At the r²SCAN+rVV10 level, Ag1 Nb2 S2 Se4 in C2/m shows a layer exfoliation energy of 22.7 meV Å⁻², a per-atom exfoliation energy of 82 meV/atom, a density of states D(EF) of the free-standing layer of 0.51 per eV per atom, a Φ_monolayer of 5.52 eV and a monolayer thickness t (top to bottom atomic plane) of 3.63 Å.
At the DFT-r2SCAN level, stannite Cu2MnSnS4 shows a net magnetic moment μ of 0.00 μ_B/atom. Measurements on it find a saturation moment per atom of 0.5875 μB (in a saturating field, 1.4 K, vibrating-sample magnetometry).
According to r²SCAN+rVV10, Ag1 Ba1 Bi2 Zn1 in I-4m2 has a density of states at the Fermi level with spin-orbit coupling of 0.27 per eV per atom.
At the DFT-r2SCAN level, Al3 Hf5 Zr1 in P63/mcm shows an interband contribution to ε2 at 3 eV of 17 and an interband contribution to ε2 at 5 eV of 8.4.
According to HSE06+SOC, As1 Cu1 S1 Si1 in R3m has a Seebeck coefficient Sa of the undoped material at 600 K of -336 uV/K, a Seebeck coefficient Sa of the undoped material at 900 K of -273 uV/K, a Seebeck coefficient along c at zero doping and T = 600 K of -325 uV/K and a Seebeck coefficient along c at zero doping and T = 900 K of -187 uV/K.
At the r²SCAN with HSE06 band edges level, a Ta-site vacancy (V_Ta) in Al1 Ca1 O5 Ta1 in C2/c shows a (-4/-5) level relative to the valence band maximum of 3.15 eV and a (-4/-5) level's depth below the conduction band minimum of 2.40 eV.
At the r²SCAN+rVV10 level, Be1 Po1 in P63mc shows a hole effective mass mh* in the (001) plane of 0.45 mₑ and an effective hole mass along the crystallographic c axis of 0.76 mₑ.
At the DFT-r2SCAN level, Sb substituting for Te (Sb_Te) (site 3 of 7) in ordered Cd0.875Zn0.125Se0.125Te0.875 in Cm (1 out of 21) shows a cell length a of 7.876 Å, a unit-cell parameter b of 4.549 Å, a unit cell dimension c of 30.05 Å, a ⟨dNN⟩ (dopant site, 4-fold coordination) of 2.766 Å and a relative change in volume per atom of -0.155 %.